Computed values

- Gd3AuAl5 (P-62m): DFT (r2SCAN) density 6.97 g/cc, energy relative to competing phases 50 meV/atom, cohesive energy (E_coh) 4.32 eV atom⁻¹, total DOS at the Fermi energy 0.35 per eV per atom
- LiOH·H2O (Pma2): rev-vdW-DF2 net spin moment 0.0 μ_B/atom
- CsCrO3Cl (Pnma): DFT (r2SCAN) density 3.41 g/cc, energy relative to competing phases -5 meV/atom, cohesive energy (E_coh) 4.24 eV atom⁻¹
- BaCu2Te2 (Pnma): r2SCAN+rVV10 density 6.81 g/cc, energy relative to competing phases 16 meV/atom, cohesive energy (E_coh) 3.97 eV atom⁻¹
- cesium rubidium lutetium oxide CsRbLu2O4 (Pnma): hybrid DFT (HSE06) ΔEf -2.7 eV atom⁻¹
- strontium zinc vanadium nitride SrZnVN3 (Cc): an optimally tuned hybrid (PBE-based) tuned short-range exact-exchange mixing parameter 12.3 %, second central moment of the Wannier function used in the tuning procedure 1.98 Å²
- calcite-type MgCO3: DFT-PBEsol C33 149.8 GPa, C44 56.04 GPa, Poisson's ratio from the Hill-averaged bulk and shear moduli 0.253, longitudinal sound speed in the polycrystalline material 8.204 km s⁻¹, polycrystalline shear wave velocity 4.719 km s⁻¹, elastic-constant Debye temperature TD 742.4 K [lab value: C33 = 157 GPa (Brillouin scattering), C44 = 58.4 GPa (Brillouin scattering), Poisson's ratio = 0.247 (magnesite), longitudinal speed of sound = 8.241 km/s (calcite type, 298 K, Hill average from measured single-crystal stiffnesses, ultrasonic pulse), transverse speed of sound = 4.75 km/s (magnesite), Debye temperature = 746.8 K (single crystal, 298 K, from elastic constants, Hill average from single-crystal elastic constants, ultrasonic pulse)]
- TaC on 1.8 nm HfO2 and 0.7 nm SiO2, oxygen plane with 3 N: VASP (PBE) gate voltage at threshold 0.114 V, decimal logarithm of the gate-oxide leakage current density -3.08 A/cm², effective work function 4.32 eV
- lithium iron nitride Li3FeN2 (P2_1/m): DFT (r2SCAN) V/N 9 A^3/atom
- antiperovskite Co3CuN: DFT (r2SCAN) density 8.19 g/cc, energy relative to competing phases 51 meV/atom, cohesive energy (E_coh) 4.52 eV atom⁻¹, total DOS at the Fermi energy 0.34 per eV per atom
- lanthanum platinum silicide LaPt4Si2 (P4_2/mnm): DFT-PBE density 13.35 g/cc, energy relative to competing phases 72 meV/atom, cohesive energy (E_coh) 5.99 eV atom⁻¹, total DOS at the Fermi energy 0.54 per eV per atom
- Pt2CdGa intermetallic (P4/mmm): DFT (r2SCAN) ΔEf -0.4 eV atom⁻¹
- cristobalite-type AlPO4 (I-4): MS2 calculated band gap 6.1 eV [lab value: AlPO4 (phase not stated): optical gap = 8.1 eV]
- thallium thulium telluride TlTmTe2 (R-3m): r2SCAN+rVV10 V/N 33 A^3/atom
- niobium ruthenium arsenide NbRuAs (F-43m): DFT (r2SCAN) V/N 17 A^3/atom
- HgSbTe2 (P-6m2): DFT (LDA) ΔEf 0.1 eV atom⁻¹